DFT results

- C$_{10}$H$_{8}$Cl$_{2}$F$_{2}$N$_{2}$Pt in P$\bar{1}$, at 1 GPa: HSE06+D3(BJ) calculated band gap 3.7 eV
- Nb$_{2}$Co$_{2}$GeSi in Pmc2$_{1}$, at 16 GPa: PBEsol calculated band gap 0.0 eV
- Al$_{4}$As$_{3}$Sb in Pmm2, at 3 GPa: DSH calculated band gap 1.5 eV
- LaFe4Sb12 in Im-3: r2SCAN calculated band gap 0.0 eV; vs measured: band gap = 0 eV (a metal, no gap)
- Y$_{6}$BiSb$_{5}$ in C2/m: HSE06 calculated band gap 0.0 eV
- magnesium scandium selenide spinel: HSE06 calculated band gap 2.0 eV; vs measured: band gap = 2.3 eV (powder, optical absorption)
- Gd2Ti2O5Te2 in I4/mmm: HSE06 calculated band gap 0.1 eV
- ScCu$_{12}$ in I4/mmm: r2SCAN calculated band gap 0.0 eV
- TaW$_{2}$ in Cmcm, on the lattice of TaNb2: HSEsol+SOC calculated band gap 0.0 eV
- Mo$_{2}$CrRuN$_{4}$ in P3m1, P3m1 order with 9% unlike pairs: r2SCAN calculated band gap 0.0 eV
- AuIr2S4 in Fd-3m: HSE06 calculated band gap 0.0 eV
- BaCu$_{2}$Te$_{2}$ in I4/mmm: r2SCAN+rVV10 calculated band gap 0.3 eV